DFT-r2SCAN gives LaPt2Au10 [#69] an atomic volume of 18.9 Å³ per atom. DFT-HSE06 gives a Cu-on-Ag substitution (Cu_Ag) in Zr3Ag [#223] (sublattice concentration 1/8) a substitution energy of 0.20 eV. HSE06 + SOC predicts that holes in rhombohedral lanthanum oxyfluoride [#166] has a Seebeck coefficient α for a doping density of 1e+18/cm³ at 300 K of 696 μV K⁻¹, a Seebeck coefficient α for a doping density of 1e+19/cm³ at 300 K of 497 μV K⁻¹, a Seebeck coefficient α for a doping density of 1e+20/cm³ at 300 K of 299 μV K⁻¹ and a Seebeck coefficient α for a doping density of 1e+21/cm³ at 300 K of 107 μV K⁻¹. r2SCAN+rVV10 predicts that C22H8F8I4 [#2] has an electron band mass of 1.30 mₑ. DFT-r2SCAN predicts that CeEr3S6 [#11] (temp. 300 K) has a percentage ratio of third-order to harmonic forces under classical thermal sampling of 17, a percentage contribution of four-phonon processes to the scattering of heat-carrying phonons of 4 and a coherences' conductivity κ_C as a percentage of total lattice thermal conductivity of 6. DFT-r2SCAN gives MoNiAu2 [#99] a wavelength of the dip in reflectivity of 410 nm and a reflectivity at the dip of 55 %. DFT-r2SCAN predicts that AgB3O5 [Pna21] has a distance to the convex hull of 0.0 meV atom⁻¹, a cohesive energy per atom of 6.15 eV atom⁻¹ and a theoretical density of 3.97 g cm⁻³. DFT-r2SCAN gives CaCu2In2S5 [#1] a heat of formation of -0.90 eV atom⁻¹. DFT-r2SCAN predicts that a random mixed crystal of Hf3Ge1.5Si0.5 [#127] has an atomic volume of 18.5 Å³ per atom. r2SCAN+D3(BJ) gives C2HI5 [#62] (1.5 GPa) a cell parameter a of 11.14 Å, a lattice parameter b of 11.95 Å, a lattice parameter c of 6.873 Å, a theoretical density of 4.787 g cm⁻³, an average nearest-neighbour interatomic distance of 1.814 Å and an average first-shell bond length around the I site of 2.166 Å. DFT-r2SCAN predicts that SrPd3P [Cm] has an interband contribution to ε_2 at 0.5 eV of 45, an interband contribution to ε_2 at 0.75 eV of 28, an interband contribution to ε_2 at 1 eV of 16, an interband contribution to ε_2 at 1.25 eV of 18, an interband contribution to ε_2 at 1.5 eV of 15 and an interband contribution to ε_2 at 2 eV of 16. r2SCAN+D3(BJ) gives LuSbCl6 [#5] an atomic volume of 29.2 Å³ per atom. DFT-r2SCAN predicts that Ti6C2O [P42/mnm] has a main component V_zz of the EFG tensor at C of 0.53 ×10²¹ V/m², a η_Q(C) of 0.32, a main component V_zz of the EFG tensor at O of -0.19 ×10²¹ V/m², a η_Q(O) of 0.20, a magnitude of C_Q(O) of 0.115 MHz and a highest O NQR frequency of 0.034 MHz. r2SCAN+rVV10 gives a ScGeTe(0 0 1) slab [#129] a workfunction of 5.56 eV. r2SCAN+rVV10 shifted to the HSE06 gap predicts that PbGa2I2Br2 [#12] has a static index of refraction (electronic only) of 2.45, an ε_inf of 6.03, a refractive index at 589 nm of 2.68, a long-wavelength birefringence of 0.149, an optical anisotropy Δn (589 nm) of 0.213 and an Abbe number of 7.6. PET-OMAD-S (machine-learned potential) gives TlNaCdSnS4 [I-4] an atomic volume of 26.1 Å³ per atom. DFT-r2SCAN gives Hf8C3N4 [#12] an optical dielectric constant (real part, 633 nm) of -3.7 and an imaginary permittivity ε″ at 633 nm of 15. DFT-r2SCAN gives Ti4NiZn5 [#123] a net magnetization of 0.00 μB/atom. DFT-r2SCAN gives NiRhPtZn [#119] an average imaginary part of the interband relative permittivity (800–2500 nm) of 40. DFT-r2SCAN predicts that BaIrAsF [#129] (remark: metallic, and in good metals electrons carry most of the heat) has a bulk modulus divided by modulus of rigidity of 1.82, a compressional wave velocity of 4.17 km/s, a shear wave velocity of 2.35 km/s, a Debye sound velocity v_D of 2.61 km/s, a Debye characteristic temperature of 285 K and a κ_ph,min of 0.66 W m⁻¹ K⁻¹. DFT-r2SCAN gives BiCdS2Cl [#62] a mean force-constant self-term for Bi of 108 N/m, a mean force-constant self-term for Cd of 72 N/m, a mean force-constant self-term for S of 105 N/m and a mean force-constant self-term for Cl of 45 N/m. In experiments on Ga2Te5 (I4/m), the smallest direct gap is 1.36 eV (film, optical absorption corrected for scattering). DSH predicts that digallium pentatelluride (Ga2Te5) [#87] (+3% strain along [100], no Poisson relaxation) has a calculated minimum direct band gap of 1.854 eV. DFT-r2SCAN predicts that Mg2CdZn3O6 [#156] (under biaxial strain of +0.8% in the (10-10) plane) has a lowest ω_opt(Γ) (< 0 if imaginary) of 61.22 cm⁻¹, a direction-averaged optical dielectric constant of 4.282 and an orientationally averaged refractive index in the long-wavelength limit of 2.069. DFT-r2SCAN predicts that Ca2Ir2Ge2B [#12] has an abs. cross section per particle volume (small sphere in water, 400–700 nm) of 14 μm²/μm³ and an abs. cross section per particle volume (small sphere in water, 700–1350 nm) of 7.5 μm²/μm³.